{"compound": "Co1 Mn1 S2", "space_group": "I-42d, tetragonal", "method": "r2SCAN+rVV10", "density [g/cm³]": 3.86, "energy above competing phases [meV/atom]": 7, "cohesive energy [eV/atom]": 4.44}
{"compound": "Fe1 Tc3", "space_group": "P63/mmc, hexagonal", "method": "DFT-r2SCAN", "density [g/cm³]": 10.72, "energy above competing phases [meV/atom]": 66, "cohesive energy [eV/atom]": 5.80, "states at Fermi level [per eV per atom]": 0.85}
{"compound": "N2 Na2 O5", "space_group": "P1, triclinic", "method": "DFT-PBEsol", "density [g/cm³]": 2.06}
{"compound": "α-NaBH4", "space_group": "F-43m", "method": "DFT-r2SCAN", "density [g/cm³]": 1.14, "energy above competing phases [meV/atom]": 16, "cohesive energy [eV/atom]": 3.14, "lab value": "NaBH4 (Fm-3m): density 1.07 g/cm³"}
{"compound": "ZnIn2Cl4", "space_group": "P21", "method": "DFT-PBE", "density [g/cm³]": 3.04, "energy above competing phases [meV/atom]": -20, "cohesive energy [eV/atom]": 2.66}
{"compound": "Ir1 La1 P1", "space_group": "I41md, tetragonal", "method": "DFT-r2SCAN", "density [g/cm³]": 9.71, "cohesive energy [eV/atom]": 6.14, "states at Fermi level [per eV per atom]": 0.53}
{"compound": "F6 Nb1 V1", "space_group": "R-3, rhombohedral", "method": "r2SCAN+U+rVV10", "density [g/cm³]": 3.98, "energy above competing phases [meV/atom]": -7}
{"compound": "orthorhombic BaI2", "method": "DFT-PBEsol", "density [g/cm³]": 5.350, "mean distance to the nearest neighbour [Å]": 3.472, "lattice constant a [Å]": 8.770, "lattice constant b [Å]": 5.231, "lattice constant c [Å]": 10.59, "mean distance from the I site to its first shell of neighbours [Å]": 3.817, "lab value": "density 5.15 g/cm³ (orthorhombic, 298 K), a = 8.922, b = 5.304, c = 10.695 Å (quoted from Brackett et al., on the paper's own axes)"}
{"compound": "Ag1 O3 Sb1", "space_group": "P-31c, trigonal", "method": "r2SCAN+rVV10", "density [g/cm³]": 6.77, "energy above competing phases [meV/atom]": 26, "cohesive energy [eV/atom]": 4.07}
{"compound": "RbBi2CuSe3S", "space_group": "Cmcm", "method": "r2SCAN+rVV10", "density [g/cm³]": 6.42, "cohesive energy [eV/atom]": 3.26}
{"compound": "Cu1 P1 Sr1", "space_group": "P63/mmc, hexagonal", "method": "DFT-r2SCAN", "density [g/cm³]": 4.87, "energy above competing phases [meV/atom]": -124, "cohesive energy [eV/atom]": 3.98, "states at Fermi level [per eV per atom]": 0.05}
{"compound": "Al1 O4 Rb1 Ti1", "space_group": "P21/m, monoclinic", "method": "r2SCAN+rVV10", "density [g/cm³]": 3.88, "cohesive energy [eV/atom]": 6.03}
{"compound": "SrLaPt2Si2", "space_group": "Imm2", "method": "DFT-r2SCAN", "density [g/cm³]": 8.31, "cohesive energy [eV/atom]": 5.51, "states at Fermi level [per eV per atom]": 0.563}
{"compound": "InSe", "space_group": "Pnnm", "method": "r2SCAN+rVV10", "density [g/cm³]": 6.11, "energy above competing phases [meV/atom]": 16, "cohesive energy [eV/atom]": 3.31, "lab value": "InSe (phase not stated): density 5.55 g/cm³"}
{"compound": "Cu1 Ni1 O2", "space_group": "C2/m, monoclinic", "method": "DFT-r2SCAN", "density [g/cm³]": 6.72, "energy above competing phases [meV/atom]": 16, "cohesive energy [eV/atom]": 4.51}
{"compound": "Ba1 Li2 O7 P2", "space_group": "Cmm2, orthorhombic", "method": "DFT-r2SCAN", "density [g/cm³]": 3.78, "energy above competing phases [meV/atom]": 101, "cohesive energy [eV/atom]": 5.32}
{"compound": "K1 La1 O3 Pd1", "space_group": "C2/m, monoclinic", "method": "DFT-r2SCAN", "density [g/cm³]": 5.75, "energy above competing phases [meV/atom]": -14}
{"compound": "Cs3 Na1 O4 Ti1", "space_group": "Pnma, orthorhombic", "method": "DFT-r2SCAN", "density [g/cm³]": 4.30, "energy above competing phases [meV/atom]": 0, "cohesive energy [eV/atom]": 4.37}
{"compound": "Cr1 Pd1 Te2", "space_group": "P-3m1, trigonal", "method": "DFT-r2SCAN", "density [g/cm³]": 7.78, "energy above competing phases [meV/atom]": 91, "cohesive energy [eV/atom]": 3.38, "states at Fermi level [per eV per atom]": 0.48}
{"compound": "YRuO3", "space_group": "Pnma", "method": "DFT-r2SCAN", "density [g/cm³]": 6.91, "energy above competing phases [meV/atom]": 76, "cohesive energy [eV/atom]": 6.23}
{"compound": "Nb2MoGe2", "space_group": "P4/mbm", "system": "no spin", "method": "DFT-r2SCAN", "density [g/cm³]": 8.74, "cohesive energy [eV/atom]": 5.58, "states at Fermi level [per eV per atom]": 0.56}
{"compound": "LiMgIn", "space_group": "I4mm", "method": "DFT-PBEsol", "density [g/cm³]": 4.00, "states at Fermi level [per eV per atom]": 0.29}
{"compound": "Ir1 Se2", "space_group": "P42/mnm, tetragonal", "method": "DFT-r2SCAN", "density [g/cm³]": 9.342, "mean distance to the nearest neighbour [Å]": 2.460, "lattice constant a [Å]": 5.653, "lattice constant c [Å]": 3.895, "mean distance from the Se site to its 3 nearest neighbours [Å]": 2.474}
{"compound": "Cd1 K1 O4 P1", "space_group": "I-4, tetragonal", "method": "DFT-r2SCAN", "density [g/cm³]": 3.68, "energy above competing phases [meV/atom]": 60, "cohesive energy [eV/atom]": 4.53}